First-principles data

beta1-trinickel silicide (at 1.5 GPa) was studied in r²SCAN, where its mean Fermi velocity equals 1.722 10⁵ m/s, its Drude plasma energy (mean over directions) equals 1.982 eV and its resistivity times mean free path, ρλ (mean over directions) equals 22.63 10⁻¹⁶ Ω m².
Within r2SCAN+D3(BJ), an atomically thin sheet of CdI2-type magnesium iodide (3 layers) is found to have a cleavage energy of 0.19 J/m².
Ga2PAs (P-4m2, No. 115) was studied in PBE (remark: doubtful), where its mean electronic relative permittivity equals 12.39.
Ba2TeCl2 (P-3m1, No. 164) was studied in HSE06, where its calculated least direct gap equals 4.02 eV.
Within HSE06, AlRhV2O8 (Cm, No. 8) is found to have a calculated least direct gap of 2.29 eV.
Within PBE+SOC, zinc-blende CdTe (F-43m) (+1% biaxial strain in the (001) plane) is found to have a mean electron mass of 0.05 electron masses. In the lab, unstrained CdTe (F-43m) shows an electron mass of 0.1 m_e (298 K).
Within r²SCAN, Na2Ge(BO3)2 (R-3m, No. 166) is found to have a volume of 10.0 Å³ per atom.
An atomically thin sheet of HfZrS4 (C2/m, No. 12) (2 layers) was studied in LDA, where its surface electron affinity equals 5.59 eV.
potassium hexafluoroaurate (R-3m, No. 166) was studied in PBEsol, where its volume equals 15.4 Å³ per atom. As measured, KAuF6 (R-3m) has a volume of 14.83 Å³/atom (diffraction).
Within PBE, stannite Cu2HgSiTe4 (I-42m) (+1.5% uniaxial strain along [110]) (remark: doubtful) is found to have a uniaxial stress, positive in tension of 0.808 GPa.
BaCu2Si (R-3m, No. 166) was studied in PBEsol, where its volume equals 20.6 Å³ per atom.
Within HSE06+D3, GaAlTe4 (Cm) is found to have a calculated least direct gap of 0.15 eV and a density of 5.69 g/cm³.
Ca2FeOsO6 (P2_1/m, No. 11) was studied in r²SCAN, where its density equals 6.17 g/cm³ and its cohesive energy equals 5.62 eV/atom.
SrLaNiRuO4 (I-4m2) was studied in r2SCAN+U, where its density equals 6.82 g/cm³, its energy above competing phases equals 227 meV/atom and its states at Fermi level equals 0.06 per eV per atom.
Within PBEsol, InGaO2 (R-3m, No. 166) (remark: without LO-TO splitting) is found to have a top optical phonon of 615 cm⁻¹.
Within PBE, a (100) slab of Sn2GeSiO8 (Cmm2, No. 35) (9.6 Å film) is found to have a surface ionization energy of 6.98 eV.
Within r²SCAN, CaLiAs (P-62m, No. 189) (remark: doubtful: it includes the strain energy of another functional's geometry) is found to have an energy of formation of -1.23 eV per atom.
Within r2SCAN+rVV10, TlSe-type thallium indium diselenide is found to have a density of 7.11 g/cm³, an energy above competing phases of -41 meV/atom and a cohesive energy of 3.27 eV/atom. In the lab, it shows a density of 7.18 g/cm³ (tetragonal, single crystal, 293 K).
Ca2Rh2In (C2/c, No. 15) was studied in r²SCAN, where its energy of formation equals -0.56 eV per atom.
Within rev-vdW-DF2, an atomically thin sheet of tantalum disulfide (two layers, turned 180°, S over a hollow) is found to have a density of states within about 0.2 eV of the Fermi level of 0.746 states/eV per atom.
Within r²SCAN, ruthenium tetraphosphide (P-1, No. 2) is found to have a calculated band gap of 1.16 eV. Experiment gives RuP4 (r, CdP4 type, P21/c) a band gap of 0.38 eV (powder, 300 to 500 K, thermal gap, twice the resistivity activation energy, resistivity vs temperature).
rubidium tetrafluoroborate (P4/nbm, No. 125) was studied in HSE06, where its calculated least direct gap equals 9.80 eV.
Hg2Mo2O7 (P-1, No. 2) was studied in r²SCAN, where its energy of formation equals -1.60 eV per atom.
Pt2AgIn (I4/mmm) was studied in r²SCAN, where its net moment equals 0.00 μB per atom.
HfZrTiN3 (I4mm, No. 107) was studied in PET-OMAD-S (machine-learned potential), where its shear modulus (Hill average) equals 148.8 GPa, its Young's modulus (Hill average) equals 372.4 GPa, its elastic constant C11 equals 450.8 GPa, its elastic constant C12 equals 213.2 GPa, its elastic constant C13 equals 110.8 GPa and its elastic constant C33 equals 477.9 GPa.
CaZrCoSi (Pmc2_1, No. 26) was studied in r²SCAN, where its density equals 4.18 g/cm³, its energy above competing phases equals 174 meV/atom, its cohesive energy equals 4.73 eV/atom and its states at Fermi level equals 0.47 per eV per atom.
MoP (P-6m2) (-0.5% uniaxial strain along [11-20]) was studied in PBE, where its density of states within about 0.2 eV of the Fermi level equals 0.401 states/eV per atom, its mean Fermi velocity equals 6.070 10⁵ m/s, its Drude plasma energy (mean over directions) equals 5.411 eV, its resistivity times mean free path, ρλ (mean over directions) equals 11.27 10⁻¹⁶ Ω m², its energy relative to the unstrained cell equals 0.307 meV/atom and its uniaxial stress, positive in tension equals -1.389 GPa.
NbWAlC (P6_3mc, No. 186) was studied in MACE-MPA-0 (machine-learned potential), where its shear modulus (Hill average) equals 96.98 GPa, its Young's modulus (Hill average) equals 247.4 GPa, its elastic constant C11 equals 318.9 GPa, its elastic constant C12 equals 145.9 GPa, its elastic constant C13 equals 121.9 GPa and its elastic constant C33 equals 254.1 GPa.
monoclinic lithium manganese(III) oxide was studied in a learned potential, quasi-harmonic to first order, on a structure that the potential relaxed and DFT didn't, where its mean linear thermal expansion at 300 K by a learned potential equals 21.9 10⁻⁶/K, its mean Grüneisen parameter at 300 K by a learned potential equals 1.88 and its thermal pressure coefficient at 300 K by a learned potential equals 6.51 MPa/K.
Within PBEsol, rock-salt lead selenide (-1% biaxial strain in the (111) plane) is found to have a lowest optical phonon at the zone centre (negative if imaginary) of 49.11 cm⁻¹.
Within GFN1-xTB (tight binding), zinc-blende GaAs (F-43m) (-1.2% uniaxial strain along [110]) is found to have a lowest optical phonon at the zone centre (negative if imaginary) of 212.9 cm⁻¹.
Within r2SCAN+rVV10, cesium dichloroiodide (R-3m, No. 166) is found to have a change of the mean refractive index with pressure of 49.10 10⁻³ per GPa, a largest stress-optic coefficient of 33.3 per TPa, a largest acousto-optic figure of merit for longitudinal sound of 71.12 10⁻¹⁵ s³/kg and a largest Brillouin figure n⁷p²/ρv of 925.4 10⁻⁹ m² s/kg.